Computed values

Task: estimate the PET-OMAD-S (machine-learned potential) result for barium arsenide (BaAs) (space group P-6m2).
Answer: lowest q = 0 optical phonon frequency ν_opt (minus sign if imaginary) 82.64 cm⁻¹, direction-averaged CLTE at 300 K 14.74 10⁻⁶/K, in-plane (⊥ c) coefficient of linear thermal expansion at 300 K 13.61 10⁻⁶/K, linear expansion coefficient α_∥c at 300 K 17.02 10⁻⁶/K, overall Grueneisen parameter (T = 300 K) 1.157 and heat capacity at constant pressure (300 K) 49.54 J/(mol K)

Task: estimate the PET-OMAD-S (machine-learned potential) result for Ti2WAl (space group P4/mmm).
Answer: lowest q = 0 optical phonon frequency ν_opt (minus sign if imaginary) 185.8 cm⁻¹, direction-averaged CLTE at 300 K 7.837 10⁻⁶/K, overall Grueneisen parameter (T = 300 K) 1.356, heat capacity at constant pressure (300 K) 91.60 J/(mol K) and third-law entropy at 298.15 K 109.24 J/(mol K)

Q: What does PET-OMAD-S (machine-learned potential) give for potassium magnesium antimonide (KMgSb) (space group P4/nmm)?
A: The lowest q = 0 optical phonon frequency ν_opt (minus sign if imaginary) is 75.04 cm⁻¹, the direction-averaged CLTE at 300 K is 25.48 10⁻⁶/K, the in-plane (⊥ c) coefficient of linear thermal expansion at 300 K is 24.52 10⁻⁶/K, the linear expansion coefficient α_∥c at 300 K is 27.40 10⁻⁶/K, the overall Grueneisen parameter (T = 300 K) is 1.359 and the heat capacity at constant pressure (300 K) is 74.13 J/(mol K).

Task: estimate the DFT (PBEsol) result for gallium arsenide (GaAs) (space group P6_3/mmc).
Answer: lowest q = 0 optical phonon frequency ν_opt (minus sign if imaginary) 90.74 cm⁻¹, direction-averaged CLTE at 300 K 19.74 10⁻⁶/K, in-plane (⊥ c) coefficient of linear thermal expansion at 300 K 12.06 10⁻⁶/K, linear expansion coefficient α_∥c at 300 K 35.11 10⁻⁶/K, overall Grueneisen parameter (T = 300 K) 2.187 and heat capacity at constant pressure (300 K) 50.98 J/(mol K)
When GaAs (F-43m) is measured, the linear thermal expansion coefficient is 5.8 10⁻⁶/K (undoped), the linear thermal expansion coefficient is 5.7 10⁻⁶/K (293 to 473 K), the linear thermal expansion coefficient is 6 10⁻⁶/K (approximate) and the Grüneisen parameter is 0.75 (high-temperature value, thermal expansion). When GaAs (zincblende, F-43m) is measured, the heat capacity is 50.6 J/(mol K) (300 K).

Q: What does r2SCAN meta-GGA give for CrVO4-type InVO4?
A: The lowest q = 0 optical phonon frequency ν_opt (minus sign if imaginary) is 107.6 cm⁻¹, the direction-averaged CLTE at 300 K is 5.656 10⁻⁶/K, the overall Grueneisen parameter (T = 300 K) is 0.613, the heat capacity at constant pressure (300 K) is 110.10 J/(mol K) and the third-law entropy at 298.15 K is 114.06 J/(mol K).

Q: What does r2SCAN meta-GGA give for ZrRuSi (space group Pnma)?
A: The lowest q = 0 optical phonon frequency ν_opt (minus sign if imaginary) is 123.8 cm⁻¹, the direction-averaged CLTE at 300 K is 6.146 10⁻⁶/K, the overall Grueneisen parameter (T = 300 K) is 1.520, the heat capacity at constant pressure (300 K) is 68.58 J/(mol K) and the third-law entropy at 298.15 K is 82.05 J/(mol K).

Task: estimate the r2SCAN meta-GGA result for rhombohedral BiAlO3.
Answer: lowest q = 0 optical phonon frequency ν_opt (minus sign if imaginary) 79.72 cm⁻¹, direction-averaged CLTE at 300 K 7.256 10⁻⁶/K, overall Grueneisen parameter (T = 300 K) 1.049, heat capacity at constant pressure (300 K) 95.30 J/(mol K) and third-law entropy at 298.15 K 98.05 J/(mol K)

Q: What does r2SCAN meta-GGA give for molybdenum phosphide (MoP) (space group P-6m2)?
A: The lowest q = 0 optical phonon frequency ν_opt (minus sign if imaginary) is 397.3 cm⁻¹, the direction-averaged CLTE at 300 K is 5.402 10⁻⁶/K, the in-plane (⊥ c) coefficient of linear thermal expansion at 300 K is 5.709 10⁻⁶/K, the linear expansion coefficient α_∥c at 300 K is 4.788 10⁻⁶/K, the overall Grueneisen parameter (T = 300 K) is 1.493 and the heat capacity at constant pressure (300 K) is 42.92 J/(mol K).

Task: estimate the DFT (PBEsol) result for SrAgO2 (space group P4/mmm).
Answer: lowest q = 0 optical phonon frequency ν_opt (minus sign if imaginary) 92.94 cm⁻¹, direction-averaged CLTE at 300 K 16.57 10⁻⁶/K, in-plane (⊥ c) coefficient of linear thermal expansion at 300 K 9.154 10⁻⁶/K, linear expansion coefficient α_∥c at 300 K 31.40 10⁻⁶/K, overall Grueneisen parameter (T = 300 K) 1.872 and heat capacity at constant pressure (300 K) 91.96 J/(mol K)

Task: estimate the DFT (PBEsol) result for aluminum boride (AlB) (space group R-3m).
Answer: lowest q = 0 optical phonon frequency ν_opt (minus sign if imaginary) 174.8 cm⁻¹, direction-averaged CLTE at 300 K 11.15 10⁻⁶/K, in-plane (⊥ c) coefficient of linear thermal expansion at 300 K 7.548 10⁻⁶/K, linear expansion coefficient α_∥c at 300 K 18.36 10⁻⁶/K, overall Grueneisen parameter (T = 300 K) 1.661 and heat capacity at constant pressure (300 K) 36.70 J/(mol K)

Q: What does PET-OMAD-S (machine-learned potential) give for the Mg-Zr-Ir-Al compound MgZrIrAl (space group F-43m)?
A: The lowest q = 0 optical phonon frequency ν_opt (minus sign if imaginary) is 137.6 cm⁻¹, the direction-averaged CLTE at 300 K is 9.968 10⁻⁶/K, the overall Grueneisen parameter (T = 300 K) is 1.813, the heat capacity at constant pressure (300 K) is 92.48 J/(mol K) and the third-law entropy at 298.15 K is 121.80 J/(mol K).

Q: What does PET-OMAD-S (machine-learned potential) give for hcp Ba (space group P63/mmc) (started as Cmcm)?
A: The lowest q = 0 optical phonon frequency ν_opt (minus sign if imaginary) is 26.25 cm⁻¹, the direction-averaged CLTE at 300 K is 22.33 10⁻⁶/K, the in-plane (⊥ c) coefficient of linear thermal expansion at 300 K is 24.00 10⁻⁶/K, the linear expansion coefficient α_∥c at 300 K is 19.00 10⁻⁶/K, the overall Grueneisen parameter (T = 300 K) is 0.627 and the heat capacity at constant pressure (300 K) is 25.14 J/(mol K).
In experiments on it, the heat capacity is 26.4 J/(mol K) (II, 298 K). In experiments on Ba (Im-3m), the linear thermal expansion coefficient is 18 10⁻⁶/K (273 to 373 K) and the linear thermal expansion coefficient is 19 10⁻⁶/K (mean, mostly over 0-100 C). In experiments on Ba (bcc, Im-3m), the linear thermal expansion coefficient is 19 10⁻⁶/K (293 K) and the Grüneisen parameter is 0.86.

Q: What does r2SCAN meta-GGA give for tetragonal BaWO4 (C2/c symmetry prior to optimization)?
A: The lowest q = 0 optical phonon frequency ν_opt (minus sign if imaginary) is 61.63 cm⁻¹, the direction-averaged CLTE at 300 K is 11.49 10⁻⁶/K, the overall Grueneisen parameter (T = 300 K) is 1.141, the heat capacity at constant pressure (300 K) is 117.48 J/(mol K) and the third-law entropy at 298.15 K is 154.02 J/(mol K).
In the lab, it shows a linear thermal expansion coefficient of 4.43 10⁻⁶/K (scheelite, in the basal plane, 303 K, X-ray powder diffraction), a heat capacity of 133.8 J/(mol K) (298 K) and a standard entropy of 152 J/(mol K) (tetragonal).

Task: estimate the DFT (PBEsol) result for HfSnO4 (space group P21/c).
Answer: lowest q = 0 optical phonon frequency ν_opt (minus sign if imaginary) 86.84 cm⁻¹, direction-averaged CLTE at 300 K 2.782 10⁻⁶/K, overall Grueneisen parameter (T = 300 K) 0.667, heat capacity at constant pressure (300 K) 115.02 J/(mol K) and third-law entropy at 298.15 K 117.66 J/(mol K)

Q: What does PET-OMAD-S (machine-learned potential) give for CuAu-type CuInSe2?
A: The lowest q = 0 optical phonon frequency ν_opt (minus sign if imaginary) is 48.68 cm⁻¹, the direction-averaged CLTE at 300 K is 7.426 10⁻⁶/K, the overall Grueneisen parameter (T = 300 K) is 0.814, the heat capacity at constant pressure (300 K) is 96.20 J/(mol K) and the third-law entropy at 298.15 K is 161.56 J/(mol K).
As measured, CuInSe2 (I-42d) has a standard entropy of 158.2 J/(mol K) (298.15 K, adiabatic calorimetry). As measured, CuInSe2 (chalcopyrite, I-42d) has a linear thermal expansion coefficient of 6.6 10⁻⁶/K (300 K).

Q: What does PET-OMAD-S (machine-learned potential) give for the Nb-V-Mo compound NbVMo2 (space group P4/mmm)?
A: The lowest q = 0 optical phonon frequency ν_opt (minus sign if imaginary) is 183.2 cm⁻¹, the direction-averaged CLTE at 300 K is 6.413 10⁻⁶/K, the in-plane (⊥ c) coefficient of linear thermal expansion at 300 K is 6.418 10⁻⁶/K, the linear expansion coefficient α_∥c at 300 K is 6.402 10⁻⁶/K, the overall Grueneisen parameter (T = 300 K) is 1.579 and the heat capacity at constant pressure (300 K) is 93.40 J/(mol K).